First-principles data

ZnCdMgSeS2 (No. 5) by DFT-LDA → direction-averaged hole mass m_h (harmonic mean) 0.410 mₑ, alloy formation enthalpy from the Imm2 parent compounds MgCdZnS3 and MgCdZnSe3 1.241 meV per atom
InVHf2 (No. 123) by PET-OMat-S (machine-learned potential) → lowest optical-branch frequency at the BZ center (negative for an imaginary mode) 88.91 cm^-1
BiTm2Cs3Te6 (No. 12) by r2SCAN+rVV10 (remark: 4f levels left out) → energy above the ground-state hull 3 meV per atom, ρ_calc 6.11 g/cm3, ΔH_f (incl. SOC) -1.304 eV per atom
GdScO3 (Pnma) by r2SCAN meta-GGA → modulus of rigidity (G) 88.5 GPa, E-modulus 228 GPa, Poisson's ratio ν 0.29, ρ_calc 6.64 g/cm3, bulk modulus −V(∂P/∂V) 176 GPa, universal elastic anisotropy (A_U) 0.09; vs measured: density 6.638 g/cm³ (perovskite, from unit-cell volume)
Al4Ag4Mg3 (No. 71) by r2SCAN meta-GGA → elastic stiffness constant C44 12.4 GPa, elastic stiffness constant C55 19.0 GPa, elastic stiffness constant C66 35.5 GPa
Sn2Rh4NiLa (No. 166) by r2SCAN + spin-orbit coupling → m_orb(Ni) for M ∥ c 0.048 μB, m_L(Ni) with spins along the a direction 0.059 μB
Ga9Pt2Er3 (No. 71) by r2SCAN meta-GGA → N(E_F) including spin-orbit coupling 0.27 per eV per atom
distorted-rutile NbO2 (No. 88) by HSE06 hybrid DFT → formation energy per atom -2.65 eV per atom; vs measured: formation enthalpy -796 kJ/mol (298 K, thermochemical tables)
BiH3S3O12 (No. 173) by r2SCAN meta-GGA → ⟨q_Bader⟩(Bi) 2.30 e, ⟨q_Bader⟩(H) 0.66 e, ⟨q_Bader⟩(S) 4.08 e, ⟨q_Bader⟩(O) -1.38 e
Y2ScSi6 (P6/mmm) by HSE06 hybrid DFT → C11 118.2 GPa, C12 130.2 GPa, C13 50.74 GPa, C33 146.3 GPa, C44 46.57 GPa
Hg6S2Te3Se (No. 1) by Stillinger-Weber (force field) → polycrystalline shear wave velocity 1.434 km/s, θ_D from elastic constants 155.1 K
1T-SnS2, substitutional N impurity at the S site by r2SCAN+rVV10 with HSE06 band edges (remark: further charges may be stable) → trap level E_t − E_v (0/-) 1.35 eV, trap depth E_c − E_t (0/-) 0.96 eV